The electron affinity of potassium is 0.50 eV.

Radon has no positive electron affinity: its atomic anion is unbound.

What is the electron affinity of gadolinium? It is 0.21 eV.

The measured electron affinity of strontium is 0.052 eV.